First-principles data

compound  space group  system  theory  remark  calculated band gap [eV]  measured
Li3Nb7O19  P63  -  HSE06  -  4.08  -
V2Sn3S10  C2/m  -  LDA  -  0.00  -
ordered Al0.25In0.75Se  P1  -  HSE06+D3  -  1.59  -
Ca2PtAs2  C2/m  -  HSE06  -  0.00  -
Ca2ErPaSb4  P2/m  -  HSE06  4f levels left out  0.38  -
SnC6Si  Amm2  -2% uniaxial strain along [010]  sX-LDA  -  0.00  -
Fe3Si  Fm-3m  uniaxial [111] strain of -4.5%  r²SCAN+SOC  -  0.00  unstrained Fe3Si (Fm-3m): band gap 0 eV (metallic, no gap)
GdTi0.5Mn0.5O3  Pnma  random alloy  HSE06  -  1.15  -
Ba3GaAs3  Pnma  -  HSE06  -  1.33  -
CsRbHOCl  P1  biaxial ε_∥ = +1.5%, (001) plane  HISS  -  5.48  -
Sb2SeS2  R-3m  -  r²SCAN+rVV10  -  0.65  Sb2SeS2 (alloy, Pnma): band gap 1.42 eV (film, optical transmission)
CaMg2Sb2  P-3m1  -  HSE06  -  1.35  -